Calculated properties

When monoclinic SiBr4 (space group No. 14) is calculated with LDA, the hole mass (harmonic mean over directions) is 2.475 m_e.

When zinc-blende InP (ε_biax = +1.5% in the (001) plane) is calculated with GW (G0W0@LDA), the theoretical smallest direct gap is 1.069 eV. In experiments on unstrained InP (F-43m), the band gap is 1.34 eV (298 K).

When cubic AlAu2Ti (space group No. 225) is calculated with MS2, the density of states within about 0.2 eV of the Fermi level is 0.445 states/eV per atom.

We ran LDA on zinc-blende ZnS (+3% (001) biaxial strain, out-of-plane dimension fixed) (remark: doubtful) and found that its mean in-plane stress, positive in tension is 4.887 GPa.

When cubic PtCs2I6 (space group No. 225) is calculated with HSEsol, the energy of formation is -0.95 eV/atom.

We ran GGA-PBE on AlB2-type ScB2 (space group P6/mmm) and found that its lowest optical phonon at the zone centre (negative if imaginary) is 414.5 cm⁻¹.

We ran r²SCAN on triclinic Cu2MgP2O8 (space group No. 1) and found that its mean voltage with Li down to 1.5 V is 2.93 V, its capacity for Li down to 1.5 V is 412 mAh/g, its change of volume with Li down to 1.5 V is 26 % and its share of the capacity that fully reducing Cu could supply is 76 %.

We ran r²SCAN+U on Rb2CoF6 (space group Fm-3m) and found that its density is 3.82 g/cm³.

When cubic Au4KCs3 (space group No. 221) is calculated with GGA-PBE, the net moment is 0.00 μB/atom.

When Ba in a 25 nm thick Ga26In10N36 layer is calculated with VASP (PBE+U), the level above the valence edge is 1.030 eV, the barrier to electron capture is 0.324 eV, the log10 of the SRH lifetime is -5.82 s and the internal quantum efficiency at 1000 A/cm² is 62.8 %.

We ran RPBE on fluorite-type SrCl2 and found that its volume is 31.2 Å³/atom. Experiment gives it a volume of 28.30 Å³/atom (diffraction).

When tetragonal Al3InSb4 (space group No. 115) (lattice parameters set to GaAl3Sb4 values) is calculated with LDA, the theoretical band gap is 0.93 eV.

When orthorhombic LiNaBr2 (space group No. 26) is calculated with r²SCAN, for one domain at 0 K, the size of the longitudinal piezoelectric coefficient d along c is 61.9 pC/N.

We ran r²SCAN on antifluorite SnMg2 (space group No. 225) and found that its density is 3.60 g/cm³, its energy above competing phases is -65 meV/atom and its cohesive energy is 2.49 eV/atom. In experiments on it, the density is 3.6 g/cm³ (300 K).

When RbSnF3 (space group P63mc) is calculated with GGA-PBEsol, the density is 3.08 g/cm³.

When yavapaiite-type BaTiP2O8 is calculated with r²SCAN+rVV10, the density is 3.82 g/cm³, the energy above competing phases is -33 meV/atom and the cohesive energy is 6.10 eV/atom.

When YGeS (space group P4/nmm) is calculated with r²SCAN, the energy of formation is -1.52 eV/atom.

When trigonal In13N3 (space group No. 156) is calculated with r²SCAN+rVV10, the density is 7.17 g/cm³, the cohesive energy is 3.05 eV/atom and the states at Fermi level is 0.27 per eV per atom.

We ran r²SCAN on rhombohedral SnSrN2 (space group No. 166) and found that its energy of formation is -0.40 eV/atom.

When B32 GaLi (ε_biax = -3% in the (001) plane) is calculated with vdW-DF2, the mean Fermi velocity is 6.592 10⁵ m/s, the energy relative to the unstrained cell is 3.017 meV/atom and the mean in-plane stress, positive in tension is -0.947 GPa.

We ran GGA-PBE on V5W7Os4 (space group P2) and found that its volume is 14.9 Å³/atom.

When tetragonal V2Rb2OS2 (space group No. 139) is calculated with r²SCAN, the density is 4.08 g/cm³ and the cohesive energy is 4.30 eV/atom.

When hexagonal PtSrSi (space group No. 187) is calculated with r²SCAN, the density is 7.37 g/cm³, the energy above competing phases is 130 meV/atom, the cohesive energy is 5.01 eV/atom and the states at Fermi level is 0.70 per eV per atom.

We ran r²SCAN on orthorhombic Zn9Mo (space group No. 65) and found that its energy of formation is 0.01 eV/atom.